DFT results

C20H10O18Sm2 [P-1]
functional: r²SCAN+rVV10
remark: 4f levels left out
E_above_hull: 132 meV per atom
mass per unit volume: 2.72 g/cm3

monoclinic Ni3Sn4(20-1) with a cubic Ca(111) overlayer
functional: r²SCAN+rVV10
work of separation: 2.30 J m-2
shortest nearest-neighbor distance across the interface: 2.69 Å
work function of Ca minus that of Ni3Sn4: -1.40 eV

hexagonal Hf4InAsN2 [P-6m2]
functional: DFT (r2SCAN)
ε″ (interband, 0.5 eV): 49
ε″ (interband, 0.75 eV): 40
ε″ (interband, 1 eV): 35
ε″ (interband, 1.25 eV): 30
ε″ (interband, 1.5 eV): 28
ε″ (interband, 2 eV): 20

WS2, two-dimensional (2D) nanosheet, biaxial strain ε∥ = +1%
functional: WC
remark: without LO-TO splitting
ω_max(Γ): 429 cm-1

triclinic CuS2O7 [P-1]
functional: DFT (r2SCAN)
second-order elastic constant C24: -8.3 GPa
second-order elastic constant C25: -1.0 GPa
second-order elastic constant C26: 8.4 GPa
second-order elastic constant C34: -7.2 GPa
second-order elastic constant C35: -24.7 GPa
second-order elastic constant C36: 6.7 GPa

ScC [Pnma], dilute As solute
functional: DFT (r2SCAN)
ΔH_sol(As on C site): 0.23 eV
solution energy of As on the C site at saturation: 2.66 eV
volume change per As atom substituting for C: 14.3 Å3

SrMn7O12 [Im-3], Mn and Sr on each other's sites, charge: 0
functional: r²SCAN+U
swap energy ΔE_swap for two nearby atoms: 3.24 eV

tetragonal Ni3Pt4 [I4/mmm]
functional: DFT (r2SCAN)
max. atomic moment: 1.03 μ_B
net magnetization: 0.53 T
magnitude of the spin polarization at the Fermi level: 56 %
energy advantage of parallel spin alignment over the best alternative arrangement: 7 meV per magnetic atom

tetragonal TaNi9Ge2 [P4/mmm]
functional: DFT (r2SCAN)
zz component of the Ta electric-field-gradient tensor in its principal axis system: 5.35 ×10²¹ V/m²
quadrupole asymmetry parameter for tantalum: 0.00
Ta NQCC (absolute value): 410 MHz
Ta NQR frequency ν_NQR (highest line): 87.8 MHz
zz component of the Ge electric-field-gradient tensor in its principal axis system: 0.76 ×10²¹ V/m²
quadrupole asymmetry parameter for germanium: 0.00

InAlN2 [Pmc21], -2.4% biaxial strain in the (010) plane
functional: DFT (r2SCAN)
cell volume per atom: 12.4 Å^3/atom

YAg [Cmcm]
functional: AM05
remark: doubtful: it includes the strain energy of another functional's geometry
formation energy: -0.29 eV/atom
lab value: YAg (Pm-3m): formation enthalpy = -53.6 kJ/mol, or -0.278 eV/atom

orthorhombic Ca2CuCoN2 [Pmmm]
functional: DFT (r2SCAN)
magnetic moment: 0.00 μB per atom

TaW2Mo8 [C2/m]
functional: DFT (r2SCAN)
Ta 5d projected DOS at the Fermi level (states/eV per Ta atom): 0.31
W 5d projected DOS at the Fermi level (states/eV per W atom): 0.33
Mo 4d projected DOS at the Fermi level (states/eV per Mo atom): 0.40

tetragonal YGe3 [I4/mmm]
functional: MACE-MPA-0 (machine-learned potential)
remark: without LO-TO splitting
ω_max(Γ): 170 cm-1

Ti2Os [I4/mmm]
functional: DFT (r2SCAN)
G-modulus: 99 GPa
Young's modulus (Y): 253 GPa

D03 LaMg3(111)/rhombohedral Ge4As2Te7(0001) interface
functional: r²SCAN+rVV10 with HSE06 band edges
remark: this method failed a lab check: a barrier's change between two metals on one substrate
ΦBp: 0.24 eV

Mg3N2 [P63/mmc], at 600 K
functional: DFT (r2SCAN)
lattice thermal conductivity along the a axis: 5.0 W/m-K
κph ∥ b: 5.0 W/m-K
LTC along the c-axis: 7.1 W/m-K

BaPt2GaSn [P4/nmm]
functional: DFT (r2SCAN)
average volume of barium atoms by Bader partitioning: 24.9 Å3
average volume of platinum atoms by Bader partitioning: 26.4 Å3
average volume of gallium atoms by Bader partitioning: 15.9 Å3
average volume of tin atoms by Bader partitioning: 20.7 Å3

cubic V6PtSi [Pm-3]
functional: DFT (r2SCAN)
ε″ (interband, 3 eV): 18
ε″ (interband, 5 eV): 9.7

monoclinic SrMg2Ga2N4 [Cm]
functional: DFT (r2SCAN)
r.m.s. amplitude of vibration of strontium parallel to the a axis at 298 K: 0.085 Å
u_rms(Sr) along b at 298 K: 0.084 Å
298 K rms displacement ⟨u_c²⟩^(1/2) of strontium atoms: 0.086 Å
r.m.s. amplitude of vibration of magnesium parallel to the a axis at 298 K: 0.072 Å
u_rms(Mg) along b at 298 K: 0.068 Å
298 K rms displacement ⟨u_c²⟩^(1/2) of magnesium atoms: 0.075 Å

cementite-type Pd3Si
functional: r²SCAN0
length of lattice vector a: 5.814 Å
lattice constant b: 7.516 Å
lattice constant c: 5.228 Å
lab value: a = 5.735, b = 7.555, c = 5.26 Å (diffraction, on the paper's own axes)

orthorhombic Rh5Sn3 [Pbam]
functional: DFT (r2SCAN)
ρ × λ (worst axis): 24.8 ×10⁻¹⁶ Ω m²

Ba3P6O6N8 [P-3]
functional: DFT (r2SCAN)
static k value: 10.6

Pt2Si [I4/mmm]
functional: r²SCAN+rVV10
N(E) within ~0.4 eV of EF: 0.264 states/eV per atom

hexagonal RbAgSe [P6_3/mmc]
functional: DFT (r2SCAN)
frequency of the lowest Γ-point optical mode (negative values denote imaginary frequencies): 44.24 cm-1

hexagonal Ca2CuGe3 [P6/mmm]
functional: DFT (r2SCAN)
g(EF): 0.26 per eV per atom

triclinic NaMgMn2O4 [P-1]
functional: hybrid DFT (HSE06)
calculated electronic band gap: 2.81 eV

rhombohedral GaAlPAs [R3m], -1% [0001] uniaxial strain
functional: DFT-PBEsol
cell volume per atom: 21.4 Å^3/atom

tetragonal Ni9SiTe2 (102) [I4/mmm], spin polarization neglected
functional: DFT (r2SCAN)
specific surface energy: 0.89 J m-2

rhombohedral PdCu3Au3 [R-3]
functional: DFT (r2SCAN)
unscreened Drude plasma frequency ħω_p: 7.05 eV
unscreened plasma energy (minimum over polarisation directions): 6.98 eV
plasmonic quality factor −ε1/ε2 at 633 nm: 0.65
solar absorptance of an opaque sample: 28 %
fraction of daylight transmitted by a 10-nm-thick film: 34 %
spectral width of the hyperbolic regime: 0.00 eV

MnFe4Ir15 [P4/mmm]
functional: DFT (r2SCAN)
zz component of the Mn electric-field-gradient tensor in its principal axis system: -1.36 ×10²¹ V/m²
quadrupole asymmetry parameter for manganese: 0.25
Mn NQCC (absolute value): 10.8 MHz
Mn NQR frequency ν_NQR (highest line): 3.22 MHz

Cs2Ag2TiS4 [P42/mcm]
functional: optB88-vdW
length of lattice vector a: 6.042 Å
lattice constant c: 13.649 Å
lab value: a = 6.024, c = 13.566 Å (153 K, X-ray diffraction)